DFT results

RbTlRuF6 in F-43m, #216 | GGA-PBEsol | spin polarization P close to the Fermi level: -100 % | largest local spin magnetic moment μ_spin: 1.503 Bohr magnetons
Ba3YbTa2O9 in P-3m1, #164 | r²SCAN | V/N: 14.7 A^3/atom
PdCo2Sn4 in C2/m, #12, biaxially strained by +1.6% in the (100) plane | GGA-PBEsol | V/N: 18.5 A^3/atom
SrCu2GaAl in P4/nmm | r²SCAN | occupation n_3p per Al atom: 2.7 | mean energy of the filled aluminum 3p states measured from the Fermi level: -2.26 eV
Ti2GaN in P6_3/mmc, #194 | PBEsol+DMFT at 600 K with a fixed double counting | relative DMFT spectral weight of the magnetic ions at the poorer gap edge (taken as 0 for no gap or a gap set by a wide band): 0.00 %
InTa2Te4 in Imm2, #44 | r²SCAN+rVV10 | V/N: 29.4 A^3/atom
F-43m ScPtSb(100) on R-3m AgInO2(01-12) | r²SCAN+rVV10 with HSE06 band edges | valence band offset (film relative to the substrate): 1.87 eV | conduction band offset (film relative to the substrate): 1.03 eV
monoclinic hafnium(IV) oxide in P2_1/c, #14, yttrium-vacancy pair (Y_Hf–V_O) | r²SCAN | (+/0) CTL above the VBM: 3.08 eV | (0/-) CTL above the VBM: 3.77 eV | (-/2-) CTL above the VBM: 4.72 eV
vacancy-ordered double perovskite Cs2TeBr6 in Fm-3m, on the r2SCAN+rVV10 structure | G0W0 from HSE06 | calculated electronic band gap: 3.51 eV [measured: optical gap = 1.9 eV (powder, absorption edge)]
Ba2Pd4Sb3P in P-4m2, #115 | r²SCAN | interband imaginary permittivity ε″ at 0.5 eV: 56 | interband imaginary permittivity ε″ at 0.75 eV: 37 | interband imaginary permittivity ε″ at 1 eV: 31 | interband imaginary permittivity ε″ at 1.25 eV: 20 | interband imaginary permittivity ε″ at 1.5 eV: 12 | interband imaginary permittivity ε″ at 2 eV: 7.3
CeFeSiN in P4/nmm | r²SCAN | N quadrupolar coupling constant C_Q (absolute value): 0.074 MHz | highest-frequency N NQR line: 0.056 MHz
CdHg2STe2 in C222, #21 | GGA-PBEsol | near-Fermi-level density of states (DOS, window half-width ≈ 0.2 eV): 0.031 states/eV per atom
Zn3O(SO4)2 in P21/m, C on O's site, site 2e at 0.63 0.25 0.26 | HSE | (-/2-) CTL above the VBM: 4.29 eV | (-/2-) CTL below the CBM: 1.33 eV
C18H14N2O3S in P-1, #2 | r²SCAN+rVV10 | calculated electronic band gap: 2.24 eV
TiTa2Se2S4 in P3m1 | HSE | magnitude of the largest Ta magnetic moment within atomic spheres: 0.39 Bohr magnetons
Ba2CrNbO6 in P6_3/mmc, #194 | r²SCAN+U | modulus of rigidity: 91.4 GPa | Young's modulus: 228 GPa | Poisson's ratio σ: 0.25 | crystallographic density D_x: 6.35 g/cm^3 | bulk modulus −V(∂P/∂V): 149 GPa | universal anisotropy: 0.02
Sc3HfSn2C2 in P3m1, #156 | SevenNet-l3i5 (machine-learned potential) | minimum optical phonon frequency ω_min at the Γ point (imaginary modes negative): 57.66 cm⁻¹
CaSn2O5(110) slab in P-1, #2, outermost layer O, subsurface 2 O, from the bulk band edges | HSE | surface ionisation energy: 7.76 eV
Zr3Ni2RhZn3 in P-62m | r²SCAN (remark: metallic, and in good metals electrons carry most of the heat) | K/μ: 3.15 | longitudinal wave velocity: 5.08 km s⁻¹ | transverse wave speed c_T: 2.40 km s⁻¹ | average acoustic velocity: 2.70 km s⁻¹ | Θ_D: 320 K | lower limit of lattice thermal conductivity: 0.87 W/mK
Sc2Pd2Zn3 in C2/m, #12 | r²SCAN | σ_abs/V for a small spherical nanoparticle in water at λ = 400–700 nm: 23 μm²/μm³ | σ_abs/V for a small spherical nanoparticle in water at λ = 700–1350 nm: 5.0 μm²/μm³
B-diniobium pentoxide | WC | effective mass of electrons: 1.20 m₀ [measured: Nb2O5 (phase not stated): electron mass = 3 m_e (density-of-states)]
CaLaCuTe3 in Cmcm, #63 | r²SCAN | electronic band gap at the r2SCAN level without SOC: 0.99 eV
Th2COTe(100) slab in Cccm, #66 | r²SCAN+rVV10 | surface ionisation energy: 5.42 eV
C3BrN in P21/m | HSE06+BSE | binding energy of the lowest Q = 0 exciton: 2.674 eV | energy of the first bright exciton: 4.204 eV
Ba8AgIn2 in C2/m, #12 | r²SCAN | V/N: 46.2 A^3/atom
ScNiGa2 in Cmcm, #63 | r²SCAN | resistivity at 300 K with current parallel to a: 14 μΩ cm | resistivity ρ_b at T = 300 K: 23 μΩ cm | c-axis resistivity at 300 K: 25 μΩ cm
SrIn2Se2S2 in Cccm, #66, at 600 kelvin | r²SCAN+rVV10 | cubic force at classical thermal amplitudes (% of harmonic): 27 | four-phonon scattering as a percentage of all scattering of heat-carrying phonons: 16 | coherence contribution to lattice thermal conductivity in percent: 13
NbRuSb half-Heusler, hydrogen interstitial (H_i) | r²SCAN with HSE06 band edges | (+/0) CTL above the VBM: 1.01 eV | (+/0) CTL below the CBM: 0.00 eV
MnTa2F12 in P-1, #2, sheet, 2L | rVV10 | cleavage energy: 0.26 J m⁻²
Sc4Rh2PdCu in R-3m, #166 | r²SCAN | average Bader volume of Sc: 10.6 Å3 | average Bader volume of Rh: 25.5 Å3 | average Bader volume of Pd: 23.2 Å3 | average Bader volume of Cu: 19.2 Å3
CaAg2 in Imma, -2% biaxial strain in the (001) plane | GGA-PBEsol | V/N: 21.9 A^3/atom [measured: unstrained CaAg2 (Imma): volume = 23.05 Å³/atom (diffraction)]
FrGdMo2O8 in P2/c, #13 | r²SCAN+U shifted to the HSE06 gap | 589 nm refractive index for polarization 9° off the c-axis: 1.99 | real part of the refractive index for E ∥ b at 589 nm: 2.02 | RI at 589 nm (almost normal to the bc plane): 2.02